First-principles data

Within r2SCAN, Sr2Ni4GeAs3 (P-4m2) is found to have a shear modulus μ of 50.0 GPa, a Young's modulus E of 128 GPa, a Poisson's ratio of 0.28, a volumetric mass density of 6.87 g cm⁻³, a modulus of hydrostatic compression of 99.0 GPa and a universal elastic anisotropy (A<sub>U</sub>) of 0.23.
Mg4B6O13 (I-43m) (temperature: 300) was studied in Boltzmann equation in r²SCAN, where its mean relative spectral width of the phonon modes at 300 K from Boltzmann transport theory at the r²SCAN level equals 0.71 %.
Cs3CuCl5 (I422) was studied in r²SCAN+U+rVV10, where its V<sub>zz</sub> at the Cu nucleus equals -21.0 ×10²¹ V/m², its electric field gradient asymmetry η at the copper nucleus equals 0.02, its magnitude of the Cu quadrupole coupling constant equals 111 MHz and its highest Cu NQR frequency equals 55.7 MHz.
Within HISS, NbRu5NiAl5 (I-4m2) is found to have a mean density of states in a window of roughly ±0.4 eV centred on E<sub>F</sub> of 0.259 states/eV per atom.
Within r²SCAN+rVV10, CrW<sub>2</sub>Se<sub>2</sub>S<sub>4</sub> (R3m) is found to have a single-crystal elastic constant C11 of 208 GPa, a single-crystal elastic constant C12 of 53.4 GPa, a single-crystal elastic constant C13 of 10.3 GPa, a single-crystal elastic constant C33 of 45.6 GPa, a single-crystal elastic constant C44 of 13.3 GPa and a single-crystal elastic constant C14 of 1.2 GPa.
Within SevenNet-0 (machine-learned potential), CePdSi (P6<sub>3</sub>/mmc) is found to have a mean atomic volume of 20.6 Å³ per atom.
Within PET-MAD-S 1.6 (machine-learned potential), InRhF<sub>6</sub> (R-3) is found to have a mean atomic volume of 12.9 Å³ per atom.
Within HSE06, BaNi2(PO4)2 (R-3) is found to have a calculated direct gap E<sub>g</sub>^dir of 5.60 eV.
Within AM05, B2 ruthenium aluminide (+1.5% shear strain between [001] and [110]) is found to have a calculated electronic band gap of 0.00 eV. Measurements on unstrained RuAl (Pm-3m) find a band gap of 0 eV (metallic, no gap).
BaCa<sub>8</sub>Mg<sub>4</sub> (I4/mmm) was studied in r2SCAN, where its 5p orbital population per Ba atom (occupied states) equals 6.0 and its occupied Ba 5p band center relative to the Fermi level equals -14.54 eV.
K incorporated on the Cd sublattice in CdBe<sub>4</sub>Te<sub>5</sub> (I-4m2) was studied in r²SCAN+rVV10, against HSE06's band edges, where its acceptor energy level E<sub>A</sub> measured from the top of the valence band equals 0.52 eV and its trap depth of the deepest defect level, relative to the nearest band edge equals 0.52 eV.
Within r2SCAN, Ag<sub>5</sub>VS<sub>4</sub>F<sub>2</sub> (Amm2) is found to have an electron effective mass m<sub>n</sub>* (density of states) of 0.93 m_e, a N<sub>C</sub> (300 K) of 2.2e+19 per cm³, an energy separation to the next conduction band of 0.22 eV, an effective mass of holes of 0.93 m_e, a hole DOS effective mass of 3.4 m_e and a 300 K effective density of valence-band states N<sub>V</sub> of 1.5e+20 per cm³.
Rh2Sb (Fm-3m) was studied in PBEsol, where its formation energy per atom equals -0.28 eV atom⁻¹.
Within r2SCAN, Mg<sub>3</sub>Pt<sub>12</sub>Si (P4/mmm) is found to have an electric field gradient asymmetry η at the silicon nucleus of 0.00.
IrPt (P4/mmm) was studied in r2SCAN, where its bulk resistivity at room temperature equals 9.1 μΩ-cm.
CdGa2Cl8 (C2/m) was studied in HSE06, where its calculated electronic band gap equals 5.18 eV.
BaO-terminated BaTiO<sub>3</sub>(001) (cubic perovskite structure) covered by Ag(111) was studied in r²SCAN+rVV10 (remark: this method failed a lab check: a work of adhesion's change between two substrates), where its work of separation (WoS) equals 0.60 J/m2, its work of adhesion (lesser of the work of separation and twice the metal surface energy) equals 0.60 J/m2 and its θ<sub>c</sub> equals 121 °.
Fe<sub>4</sub>(C<sub>2</sub>O<sub>4</sub>)(PO<sub>4</sub>)<sub>2</sub>·2H<sub>2</sub>O (P2<sub>1</sub>/c) was studied in r²SCAN+U+rVV10, where its V<sub>zz</sub> at the C nucleus equals 3.76 ×10²¹ V/m², its electric field gradient asymmetry η at the carbon nucleus equals 0.38, its V<sub>zz</sub> at the P nucleus equals 1.98 ×10²¹ V/m² and its electric field gradient asymmetry η at the phosphorus nucleus equals 0.85.
Within r²SCAN with HSE06 band edges, Al incorporated on the Si sublattice in Hf<sub>3</sub>SiO<sub>8</sub> (I-42m) (in the growth that favours it most) is found to have a formation energy E<sub>f</sub> of the defect with charge +1 for a Fermi level at the top of the valence band of 0.83 eV and a formation energy E<sub>f</sub> of the defect with charge -1 for a Fermi level at the top of the valence band of 2.27 eV.
Li<sub>4</sub>Ni<sub>2</sub>OF<sub>7</sub> (Cm) was studied in r²SCAN+U, where its electron effective mass m<sub>n</sub>* (density of states) equals 33 m_e, its N<sub>C</sub> (300 K) equals 4.8e+21 per cm³, its energy offset of the next same-spin conduction band equals 2.97 eV, its effective mass of holes equals 4.2 m_e, its hole DOS effective mass equals 5.8 m_e and its 300 K effective density of valence-band states N<sub>V</sub> equals 3.5e+20 per cm³.
Rb<sub>2</sub>AsOF<sub>5</sub> (I4mm) was studied in r2SCAN, where its calculated direct gap E<sub>g</sub>^dir equals 4.24 eV.
the InP/In<sub>0.5</sub>Ga<sub>0.5</sub>As<sub>0.75</sub>P<sub>0.25</sub> interface, coherently strained to (001)-oriented InP was studied in HSE06+SOC, where its conduction band offset of In<sub>0.5</sub>Ga<sub>0.5</sub>As<sub>0.75</sub>P<sub>0.25</sub> with respect to InP equals -0.170 eV, its valence band offset of InP with respect to In<sub>0.5</sub>Ga<sub>0.5</sub>As<sub>0.75</sub>P<sub>0.25</sub> equals -0.387 eV, its calculated band gap of InP equals 1.384 eV and its calculated band gap of In<sub>0.5</sub>Ga<sub>0.5</sub>As<sub>0.75</sub>P<sub>0.25</sub> equals 0.827 eV.
CaYGa<sub>3</sub>O<sub>7</sub> (Cmm2) was studied in r2SCAN, where its powder d<sub>eff</sub> equals 0.29 pm/V, its d<sub>max</sub> for E(2ω) ∥ E(ω) equals 0.50 pm/V and its Miller δ equals 0.021 pm/V.
Within r²SCAN+U, CrNpO<sub>4</sub>(OH)<sub>2</sub> (P-1) is found to have a formation energy per atom of -1.99 eV atom⁻¹.